Computed values

compound, space group, case, expt., theory, calculated minimum direct band gap [eV]
wurtzite zinc oxide, -, "+3.6% biaxial strain in the (0001) plane, other dimensions held", unstrained ZnO (P63mc): band gap = 3.37 eV (300 K), HSE06@PBE, 2.436
B1 thallium chloride, -, -, TlCl (Pm-3m): smallest direct gap = 3.42 eV, DFT (PBE), 2.555
K2PtH4, I4/mmm, -2.4% uniaxial strain along [100], -, DFT (PBE), 2.638
delafossite silver indium oxide, -, -, "smallest direct gap = 3.0 eV (3-layer polytype, powder, diffuse reflectance)", HSE06@PBE, 2.555
GeSi3, P-4m2, -, -, RPBE, 0.784
CsLi3S2, P-3m1, "+2% biaxial strain in the (0001) plane, other dimensions held", -, DFT-LDA, 2.640
In3PAs2, P3m1, P3m1 order with 17% unlike pairs, "In3PAs2 (alloy, F-43m): band gap = 0.7 eV (0 K, transmission edge and photoluminescence)", r2SCAN+D3(BJ), 0.384
InAl2PAs2, P3m1, -, -, HSE06@PBE, 1.703
gold(I) sulfide (Au2S), Pn-3m, -, -, HSE06+D3(BJ), 2.938
SiGeO4, Cmmm, -, -, PBE0@PBE, 5.280
c-boron phosphide, -, -1% uniaxial strain along [111], "BP (F-43m): smallest direct gap = 4.25 eV (film, photo- and electroreflectance)", DFT (PBE), 3.308
TaVO5, P2_1/m, "+1% uniaxial strain along [100], other dimensions held", -, DFT (PBE), 1.742